First-principles data

- monoclinic Na2ZnGeSe4 (Pc): HSE06 computed least direct gap 2.65 eV
- rock-salt YSe (Fm-3m): LDA density of states within about 0.2 eV of the Fermi level 0.469 states/eV per atom, mean Fermi velocity 8.907 10⁵ m/s, shear modulus (Hill average) 39.00 GPa, Young's modulus (Hill average) 102.8 GPa, elastic constant C11 239.0 GPa, elastic constant C12 21.44 GPa
- CoCu2Ga4 (P4/mmm): LDA density 8.45 g/cm³, states at Fermi level 0.31 per eV per atom
- RbMnOCl2 (I4/mcm): r2SCAN+U largest atomic moment 3.13 μB, magnetisation 0.00 T
- wurtzite AlP (P6_3mc): HSE06 computed band gap 2.68 eV [lab value: AlP (F-43m): band gap = 2.45 eV (300 K, indirect)]
- rhombohedral Ag3I5 (R-3m): r2SCAN+rVV10 density 6.00 g/cm³, cohesive energy 2.27 eV/atom
- YTaO4 (C2/m): r2SCAN (remark: doubtful: it includes the strain energy of another functional's geometry) formation energy -3.50 eV per atom [lab value: YTaO4 (M' monoclinic, P2/c): formation enthalpy = -2067 kJ/mol (powder, 298 K, oxide melt solution calorimetry with literature oxide enthalpies)]
- orthorhombic RbAgUSe3 (Cmcm): r2SCAN+rVV10 density 6.50 g/cm³, cohesive energy 4.30 eV/atom